{"formula": "O₂₄P₆SbTa₃", "sg": "R3, #146", "xc": "HSE06", "high-frequency dielectric constant": 3.05, "refr. index": 1.75, "birefringence": 0.029, "sub-gap reflectivity R": 0.074, "electronic part of the polarisability (α_el) [Å³ per formula unit]": 47.7}
{"formula": "S₂SeY₂", "sg": "Immm, #71", "xc": "r²SCAN and r²SCAN+rVV10", "high-frequency dielectric constant": 5.68, "lattice contribution to the static dielectric constant": 7.41, "refr. index": 2.38, "birefringence": 0.134, "sub-gap reflectivity R": 0.167, "electronic part of the polarisability (α_el) [Å³ per formula unit]": 19.8}
{"formula": "Ag₂F₈Si", "sg": "C2/m, #12", "xc": "HSE06", "high-frequency dielectric constant": 2.71, "refr. index": 1.65, "birefringence": 0.277, "sub-gap reflectivity R": 0.060, "electronic part of the polarisability (α_el) [Å³ per formula unit]": 12.1}
{"formula": "double perovskite barium lutetium tantalate", "xc": "HSE06", "high-frequency dielectric constant": 4.11, "refr. index": 2.03, "birefringence": 0.000, "sub-gap reflectivity R": 0.115, "electronic part of the polarisability (α_el) [Å³ per formula unit]": 17.9}
{"formula": "SiO2", "sg": "Ibam", "xc": "HSE06", "high-frequency dielectric constant": 2.30, "refr. index": 1.52, "birefringence": 0.010, "sub-gap reflectivity R": 0.042, "electronic part of the polarisability (α_el) [Å³ per formula unit]": 2.81, "experimental value": "SiO2 (amorphous): refractive index = 1.46 (glass); SiO2 (phase not stated): electronic permittivity = 2.3 (from n squared); SiO2 (quartz (amethyst), P3121): size of the birefringence = 0.009 (single crystal)"}
{"formula": "rutile cobalt(II) fluoride", "xc": "r²SCAN+U and HSE06", "high-frequency dielectric constant": 2.41, "lattice contribution to the static dielectric constant": 3.39, "refr. index": 1.55, "birefringence": 0.025, "sub-gap reflectivity R": 0.047, "electronic part of the polarisability (α_el) [Å³ per formula unit]": 2.67, "experimental value": "electronic permittivity = 2.25 (rutile, single crystal, in the basal plane, 300 K, infrared reflectivity), refractive index = 1.547 (at 589 nm, along c)"}
{"formula": "Lu₂MgS₄ thiospinel", "xc": "r²SCAN0", "high-frequency dielectric constant": 4.61, "lowest optical phonon frequency at Γ [1/cm]": 53, "top of the phonon spectrum at Γ with the LO–TO correction applied [1/cm]": 376}
{"formula": "MgZnO2", "sg": "Pna21", "xc": "r2SCAN", "high-frequency dielectric constant": 3.38, "lattice contribution to the static dielectric constant": 3.65, "refr. index": 1.84, "birefringence": 0.022, "sub-gap reflectivity R": 0.087, "electronic part of the polarisability (α_el) [Å³ per formula unit]": 4.99}
{"formula": "Ba₂CrN₃", "sg": "P-1, #2", "xc": "HSE06", "high-frequency dielectric constant": 6.00, "refr. index": 2.45, "birefringence": 0.357, "sub-gap reflectivity R": 0.177, "electronic part of the polarisability (α_el) [Å³ per formula unit]": 16.1}
{"formula": "BaMgS₄Si", "sg": "P2₁/m, #11", "xc": "HSE06", "high-frequency dielectric constant": 4.46, "refr. index": 2.11, "birefringence": 0.051, "sub-gap reflectivity R": 0.128, "electronic part of the polarisability (α_el) [Å³ per formula unit]": 21.3}
{"formula": "As₂Ba₂Mn₂O", "sg": "C2/m, #12", "xc": "HSE06", "high-frequency dielectric constant": 7.77, "refr. index": 2.79, "birefringence": 0.136, "sub-gap reflectivity R": 0.223, "electronic part of the polarisability (α_el) [Å³ per formula unit]": 26.8}
{"formula": "AlCa₂CrO₅", "sg": "Ima2, #46", "xc": "HSE06", "high-frequency dielectric constant": 3.56, "refr. index": 1.89, "birefringence": 0.084, "sub-gap reflectivity R": 0.094, "electronic part of the polarisability (α_el) [Å³ per formula unit]": 11.6}
{"formula": "F₆O₄PbZr₃", "sg": "Fm-3m, #225", "xc": "r2SCAN", "high-frequency dielectric constant": 3.99, "lattice contribution to the static dielectric constant": 19.0, "refr. index": 2.00, "birefringence": 0.000, "sub-gap reflectivity R": 0.111, "electronic part of the polarisability (α_el) [Å³ per formula unit]": 19.5}
{"formula": "Co₂NbSb₂Sc", "sg": "Pmn2₁, #31", "xc": "r2SCAN", "high-frequency dielectric constant": 17.9, "lattice contribution to the static dielectric constant": 9.50, "refr. index": 4.23, "birefringence": 0.009, "sub-gap reflectivity R": 0.381, "electronic part of the polarisability (α_el) [Å³ per formula unit]": 21.7}
{"formula": "α-GeSe", "sg": "Pnma", "xc": "LDA", "high-frequency dielectric constant": 22.2}
{"formula": "AuOCl (gold oxychloride)", "sg": "R-3, #148", "xc": "HSE06", "high-frequency dielectric constant": 4.90, "refr. index": 2.21, "birefringence": 0.166, "sub-gap reflectivity R": 0.143, "electronic part of the polarisability (α_el) [Å³ per formula unit]": 7.86}